Calculated properties

ordered MgSe$_{0.25}$Te$_{0.75}$ (I-42m), under biaxial strain of -1.6% in the (001) plane | r²SCAN | wavenumber of the lowest-lying optical phonon at the Brillouin zone centre (negative if imaginary) 60.72 cm^-1 | mean clamped-ion dielectric constant 4.837 | polarization-averaged long-wavelength refractive index 2.199 | optical anisotropy Δn (n$_{e}$ − n$_{o}$) 0.014
CoTi(SO4)3 (Cc) | HSE | computed E$_{g}$^dir 3.03 eV
La$_{6}$SiSb$_{2}$Se$_{3}$ (C2/m) | r2SCAN+rVV10 | reflectivity for light of wavelength 450 nm 33 % | reflectivity for light of wavelength 550 nm 31 % | reflectivity for light of wavelength 633 nm 29 % | reflectivity for light of wavelength 650 nm 29 %
ordered In$_{0.5}$Al$_{0.5}$P (I-42d), under biaxial strain of +3% in the (001) plane | DFT-LDA | wavenumber of the lowest-lying optical phonon at the Brillouin zone centre (negative if imaginary) 83.64 cm^-1
AgCu$_{2}$AsS$_{4}$ (I-42m) | HSE06 with spin–orbit coupling | undoped electrical conductivity over relaxation time at 600 K 3e-05 ×10¹⁸ per Ω m s | undoped electrical conductivity over relaxation time at 900 K 0.0035 ×10¹⁸ per Ω m s
InAl$_{5}$N$_{4}$As$_{2}$ (R3), under biaxial strain of +2.4% in the (0001) plane | evGW@r2SCAN | computed minimum direct band gap 2.665 eV
P4/nmm SmSF(001) on F-43m ZnSe(110) | r2SCAN+rVV10 | separation work 0.662 J/m² | d$_{min}$ (film–substrate) 2.42 Å | potential step due to the interface dipole -0.269 eV
C$_{3}$H$_{10}$CdCl$_{3}$N (Pnma) | r²SCAN | r2SCAN E$_{g}$ w/o SOC 4.99 eV
Sr$_{2}$Ge$_{3}$O$_{8}$ (C2/m), Al$_{Ge}$ defect, 4h site at (0, 0.26, 0.5) | r2SCAN with HSE06 band edges | unpaired-electron count n$_{unp}$ at a net charge of +1 0.00 | unpaired-electron count n$_{unp}$ at a net charge of 0 1 | unpaired-electron count n$_{unp}$ at a net charge of -1 0.00
Ag$_{2}$GaBSe$_{4}$ (I-4), Mg$_{Ga}$ defect | r2SCAN with HSE06 band edges | acceptor level (0/-) above E$_{v}$ 0.06 eV | acceptor level (0/-) below E$_{c}$ 1.87 eV
KNaPu$_{2}$Br$_{8}$ (P2/m) | r2SCAN+rVV10 shifted to the HSE06 gap | absorption threshold for vertical transitions at α = 1 μm⁻¹ 3.93 eV | computed optical absorption onset relative to E$_{g}$ 0.49 eV | absorption threshold for vertical transitions at α = 10 μm⁻¹ 5.92 eV | α at 589 nm (direct transitions only) 0.00 per μm | ideal solar cell efficiency for a 0.5 μm thick absorber with direct absorption only 0.2 %
InAsS (P2$_{1}$/m), evaluated at temperature T = 300 K | r2SCAN+rVV10 | a-axis lattice thermal conductivity of a single 100 nm grain 1.4 W/m-K | b-axis κ$_{ph}$ within one 100 nm crystallite 1.9 W/m-K | lattice contribution to the thermal conductivity along c within one grain of size 100 nm 0.81 W/m-K
SrEuTcH$_{6}$ (F-43m) | r²SCAN | E above hull 0.0 meV per atom | cohesive energy (E$_{coh}$) 3.24 eV/atom | crystal density 5.30 g/cc
Ni4Zn3Al (P4/mmm) | r²SCAN | elastic constant C$_{11}$ 244 GPa | elastic constant C$_{12}$ 110 GPa | elastic constant C$_{13}$ 161 GPa | elastic constant C$_{33}$ 185 GPa | elastic constant C$_{44}$ 125 GPa | elastic constant C$_{66}$ 89.5 GPa
La$_{2}$ScTaO$_{7}$ (Imma) | r²SCAN | RMS atomic displacement (La, a axis, 298 K) 0.086 Å | root mean square displacement (RMSD) of La along the crystallographic b axis at 298 K 0.083 Å | r.m.s. amplitude of thermal vibration of La along the c-axis at T = 298 K 0.087 Å | RMS atomic displacement (Sc, a axis, 298 K) 0.067 Å | root mean square displacement (RMSD) of Sc along the crystallographic b axis at 298 K 0.067 Å | r.m.s. amplitude of thermal vibration of Sc along the c-axis at T = 298 K 0.066 Å
Ba2CaGa2As4 (C2/m) | HSE06 with spin–orbit coupling | undoped electrical conductivity over relaxation time at 300 K 0.00015 ×10¹⁸ per Ω m s | undoped electrical conductivity over relaxation time at 600 K 0.069 ×10¹⁸ per Ω m s | undoped electrical conductivity over relaxation time at 900 K 0.68 ×10¹⁸ per Ω m s
W8Mn (I4/mmm) | r²SCAN | intraband plasma frequency 5.21 eV | Fermi velocity v$_{F}$ (rms) 5.77 ×10⁵ m/s | λ × ρ$_{0}$ 11.8 ×10⁻¹⁶ Ω m² | ω$_{p}$,min 5.15 eV | maximum plasma energy ħω_p 5.34 eV | ρλ product along the best axis 11.3 ×10⁻¹⁶ Ω m²
rock-salt titanium monocarbide | r²SCAN | formation energy -1.0 eV/atom; vs lab value: formation enthalpy = -183.4 kJ/mol (298 K)
SrAl$_{2}$Zn$_{2}$Ga$_{2}$ (R-3m), with the lattice vectors of SrMg$_{2}$Zn$_{2}$Ga$_{2}$ | r2SCAN+SOC | computed band-gap energy 0.0 eV
Ta2AuAl3 (P63/mmc) | r²SCAN | bulk modulus B 179 GPa
Er on InP(110) | r2SCAN with HSE06 band edges (remark: this method failed a lab check: a barrier's change between two contacts on one III–V crystal; this method failed a lab check: a barrier's change between two nitrides or other such compounds on Si or Ge; 4f levels left out) | n-type SBH 0.09 eV | p-type SBH 1.25 eV
LiTl$_{3}$Zr$_{3}$S$_{8}$ (R-3m) | r²SCAN | EFG V$_{zz}$ (Li) 0.00 ×10²¹ V/m² | EFG V$_{zz}$ (Tl) -8.88 ×10²¹ V/m² | quadrupole asymmetry parameter for thallium 0.50 | EFG V$_{zz}$ (Zr) 6.78 ×10²¹ V/m² | quadrupole asymmetry parameter for zirconium 0.09 | modulus of the zirconium nuclear quadrupole coupling e²Qq/h 28.9 MHz
MgSnAsP (I2$_{1}$2$_{1}$2$_{1}$) | r2SCAN+rVV10 and r2SCAN | maximum squared thickness-shear coupling factor 0.3 % | largest effective transverse piezoelectric coefficient of a clamped film 0.11 C m⁻² | maximum energy harvesting figure of merit 0.1 GPa
melt-quenched amorphous 83SiO$_{2}$-17Al$_{2}$O$_{3}$ (mol%) | r2SCAN+rVV10 (remark: a learned potential made the glass) | specific heat capacity in the harmonic approximation at 500 K 0.981 J/g·K | specific heat capacity in the harmonic approximation at 600 K 1.04 J/g·K
Zr$_{5}$Mn$_{4}$Ru (P4/mmm), with the lattice vectors of Nb$_{5}$Mn$_{4}$Ru | GGA-PBEsol | maximum local spin moment 0.589 μ_B
Hf2Ni on InAlAs2(001) | r2SCAN with HSE06 band edges (remark: this method failed its lab check) | n-type SBH 0.63 eV | p-type SBH 0.73 eV
bixbyite yttrium(III) oxide, Si$_{Y}$-Al$_{Y}$ pair | r²SCAN | metastable donor level (+/0) above E$_{v}$ 4.14 eV | metastable acceptor level (0/-) above E$_{v}$ 3.98 eV
Y$_{5}$PtTe$_{4}$ (I4/mmm) | r2SCAN+rVV10 | density of states at the Fermi level 0.45 per eV per atom
PtTi$_{3}$S$_{8}$ (R-3m) | HSE06 with spin–orbit coupling | thermopower of the undoped material at 600 K assuming DOS-proportional scattering 299 μV K⁻¹ | thermopower of the undoped material at 900 K assuming DOS-proportional scattering 244 μV K⁻¹
Y$_{4}$Te$_{3}$S$_{4}$ (C2/m) | DFT-LDA | computed minimum direct band gap 1.441 eV
lutetium carbodiimide (Lu$_{2}$(CN$_{2}$)$_{3}$) (R-3c) | r²SCAN | V/N 15 Å³/atom; vs lab value: volume = 15.13 Å³/atom (293 K, diffraction)
In$_{5}$GaS$_{6}$ (P2$_{1}$/m) | r²SCAN | avg. Bader vol. (In) 21.0 Å^3 | avg. Bader vol. (Ga) 23.6 Å^3 | avg. Bader vol. (S) 28.7 Å^3